Simulation summary

When AgInTeSe in P21 is calculated with MACE-MPA-0 (machine-learned potential), the cell volume per atom is 32.1 Å³/atom.

When TlSe-type InGaSe$_2$ (+1.2% (001) biaxial strain) is calculated with GGA-PBEsol, the cell volume per atom is 25.0 Å³/atom.

We ran r²SCAN on Nb$_4$C$_2$SbP in P$\bar{6}$m2 and found that its cell volume per atom is 14.8 Å³/atom.

When Sc$_3$Ru$_2$Ga in P4/mmm (-1% (001) biaxial strain) is calculated with MACE-MPA-0 (machine-learned potential), the cell volume per atom is 17.1 Å³/atom.

When Ca$_2$ScNi$_7$P$_3$ in I$\bar{4}$m2 is calculated with r²SCAN, the cell volume per atom is 14.2 Å³/atom.

When BaAuSi in P$\bar{6}$m2 is calculated with HSE, the cell volume per atom is 27.3 Å³/atom.

We ran r²SCAN on LuBiO4 in I41/a and found that its cell volume per atom is 12.7 Å³/atom.

We ran PET-OMat-S (machine-learned potential) on Pb3In2Zn2P4 in P-3m1 and found that its cell volume per atom is 23.8 Å³/atom.

When TiMo$_2$Si$_2$C$_5$ in R3m (-2% (0001) biaxial strain) is calculated with HSE, the cell volume per atom is 11.3 Å³/atom.

We ran r2SCAN+U on pyrochlore Hg$_2$Ni$_2$SF$_6$ and found that its cell volume per atom is 14.0 Å³/atom.

We ran SevenNet-l3i5 (machine-learned potential) on ScAg$_5$As in P4/mmm (+2% (001) biaxial strain) and found that its cell volume per atom is 20.1 Å³/atom.

When Co$_4$Sn in R$\bar{3}$m is calculated with r²SCAN, the cell volume per atom is 13.5 Å³/atom.

In the lab, TlI (Pm-3m) shows a volume of 36.99 Å³/atom (diffraction). We ran HSE on cubic TlI and found that its cell volume per atom is 38.7 Å³/atom.

We ran r²SCAN on Tl2CdO2 in R-3m and found that its cell volume per atom is 19.2 Å³/atom.

When Ti$_2$GaSb$_3$ in P$\bar{4}$m2 is calculated with r²SCAN, the cell volume per atom is 20.3 Å³/atom.

When UCo2AsN in Cmcm is calculated with r²SCAN, the cell volume per atom is 13.3 Å³/atom.